First-principles data

ThGa<sub>2</sub> [I4<sub>1</sub>/amd, #141] by r2SCAN+rVV10 → volume per atom 21.9 Å³ per atom; vs experiment: volume = 22.10 Å³/atom (diffraction)